{"formula": "Y2Ti4O11", "sg": "C2/c, no. 15", "xc": "r2SCAN", "C46 [GPa]": 0.9}
{"formula": "Fr2KTbI6", "sg": "Fm-3m, no. 225", "xc": "r²SCAN+rVV10", "VB1–VB2 splitting [eV]": 0.00}
{"formula": "Sc3IrGa3Si2", "sg": "P-62m, no. 189", "xc": "r2SCAN", "C_abs/V of a small sphere in water (400–700 nm) [μm²/μm³]": 9.0, "C_abs/V of a small sphere in water (700–1350 nm) [μm²/μm³]": 3.7}
{"formula": "Bi2CuIrO8", "sg": "Cmmm, no. 65", "case": "for T = 300 K", "xc": "r2SCAN", "cutoff frequency for 50% of the phonon heat transport [cm⁻¹]": 59, "cutoff frequency for 90% of the phonon heat transport [cm⁻¹]": 147}
{"formula": "sulvanite-type Cu3VSe4", "xc": "r²SCAN + spin-orbit coupling", "remark": "The undoped crystal's own electrons and holes change the coefficient by 10 μV/K or more up to 10¹⁸ per cm³ at 900 K, and the second set's often at heavier doping and lower temperature too. Those values hang on the gap, and on giving electrons and holes the same relaxation time. r2SCAN usually makes a gap too narrow. HSE06 gives these bands a gap of 1.69 eV", "undoped electrical conductivity over relaxation time at 600 K [×10¹⁸ per Ω m s]": 0.0012, "undoped electrical conductivity over relaxation time at 900 K [×10¹⁸ per Ω m s]": 0.051}
{"formula": "Zr2ZnSb3", "sg": "P-4m2, no. 115", "xc": "r2SCAN", "K0 [GPa]": 94}
{"formula": "rock-salt InP", "sg": "Fm-3m", "xc": "HSE06", "remark": "doubtful", "average DOS within approximately ±0.4 eV of the Fermi level [states/eV per atom]": 0.426}
{"formula": "Co2IrNi3Ga2", "sg": "P-4m2", "case": "+1.5% biaxial strain in the (001) plane, other dimensions held", "xc": "r²SCAN+rVV10", "calculated band gap Eg [eV]": 0.00}
{"formula": "LaCo4B", "sg": "P6/mmm, no. 191", "xc": "r²SCAN + spin-orbit coupling", "magnetic polarization J (spin only) [T]": 0.65, "expt.": "saturation moment per atom 0.533 μB (CeCo4B type)"}
{"formula": "NpSn3", "sg": "Pm-3m, no. 221", "xc": "r2SCAN", "largest spin magnetic moment in an atom-centered sphere [Bohr magnetons]": 3.84, "expt.": "ordered moment 0.29 μB (AuCu3 type, for Np, from Mössbauer effect, not neutrons)"}
{"formula": "AgMnO4", "sg": "P21/c", "case": "Mn vacancy", "xc": "r²SCAN with HSE06 band edges", "number of unpaired spins in charge state 0": 1}
{"formula": "beta-PbO2", "sg": "P42/mnm", "case": "-1.2% biaxial strain in the (100) plane", "xc": "HSE06", "volume per atom [Å3/atom]": 13.8, "expt.": "unstrained PbO2 (P42/mnm): volume 13.87 Å³/atom (diffraction)"}
{"formula": "SrZrCu4Al2", "sg": "P-6m2, no. 187", "xc": "r2SCAN", "intensity reflection coefficient at 450 nm [%]": 52, "intensity reflection coefficient at 550 nm [%]": 52, "intensity reflection coefficient at 633 nm [%]": 49, "intensity reflection coefficient at 650 nm [%]": 50}
{"formula": "fluorite-type LaH2", "sg": "Fm-3m, no. 225", "xc": "r²SCAN+D4", "average DOS within approximately ±0.2 eV of the Fermi level [states/eV per atom]": 0.301, "mean magnitude of the group velocity on the Fermi surface [10⁵ m/s]": 5.379, "polarization-averaged intraband plasma energy [eV]": 4.018, "product of resistivity and electron mean free path, averaged over directions [10⁻¹⁶ Ω m²]": 17.12, "expt.": "LaH2 (Fm-3m): plasma energy 3.88 eV (film, ellipsometry)"}
{"formula": "Er2O2S", "sg": "P-3m1, no. 164", "case": "for T = 300 K", "xc": "r2SCAN", "lattice thermal conductivity κL [W/mK]": 16, "lattice thermal conductivity κl in the absence of isotopic disorder [W/mK]": 16, "lattice contribution to the thermal conductivity with 100 nm grains [W/mK]": 8.8, "lattice thermal diffusivity [mm²/s]": 7.2, "heat capacity at constant volume (Cv) [MJ/(m³ K)]": 2.21, "specific-heat-weighted anharmonic phonon linewidth in percent of frequency": 1.1}
{"formula": "PrNi2B2C", "sg": "I4/mmm, no. 139", "xc": "r2SCAN", "magnitude of the B quadrupole coupling constant [MHz]": 1.20, "highest B NQR frequency [MHz]": 0.601, "electric field gradient Vzz at C [×10²¹ V/m²]": -2.15, "ηQ(C)": 0.00}
{"formula": "Hf4ZrS2Se8", "sg": "P3m1, no. 156", "case": "neutral native Zr interstitial (Zr_i), vs. pure elements, 45 atoms/cell", "xc": "rVV10", "ΔEf [eV]": -0.86}
{"formula": "LaNi2Al3", "sg": "Cmcm, no. 63", "xc": "r²SCAN+DMFT at 600 K with a fixed double counting, paramagnetic", "DMFT-calculated electronic gap of the paramagnet [eV]": 0.0, "DMFT mass enhancement": 1.10, "Sommerfeld coefficient γ per formula unit from DMFT [mJ/(mol K²)]": 7.2, "largest instantaneous local magnetic moment along one axis from DMFT [Bohr magnetons]": 0.94, "largest PM-state long-lived site magnetic moment along one axis calculated with DMFT [Bohr magnetons]": 0.03}
{"formula": "AmTeO5", "sg": "P-1, no. 2", "xc": "r2SCAN", "ΔHf [eV atom⁻¹]": -1.84}
{"formula": "VMnP", "sg": "Pnma, no. 62", "xc": "r2SCAN", "ΔHf [eV atom⁻¹]": -0.75}
{"formula": "LaEuGa3O7", "sg": "Cmm2", "xc": "r2SCAN", "local magnetic moment on Eu [Bohr magnetons]": 6.71}
{"formula": "Sc6Rh5Au", "sg": "Cmmm, no. 65", "xc": "r2SCAN", "shear modulus [GPa]": 39.8, "modulus of elasticity [GPa]": 109, "Poisson ratio": 0.37, "ρ [g cm⁻³]": 7.98, "bulk modulus under hydrostatic loading [GPa]": 143, "universal anisotropy index A^U": 0.81}
{"formula": "CsCdMnCl6", "sg": "C2", "xc": "r²SCAN+U+rVV10", "average Bader volume of Cs [Å^3]": 38.8, "average Bader volume of Cd [Å^3]": 16.1, "average Bader volume of Mn [Å^3]": 9.6, "average Bader volume of Cl [Å^3]": 31.4}
{"formula": "Sr2PoO4", "sg": "Pbam", "xc": "r²SCAN shifted to the HSE06 gap", "static index of refraction (electronic only)": 2.16, "high-frequency relative permittivity": 4.67, "optical constant n at 589 nm": 2.25, "static electronic birefringence": 0.105, "optical anisotropy Δn (589 nm)": 0.116, "absorption threshold for vertical transitions at α = 1 μm⁻¹ [eV]": 2.89}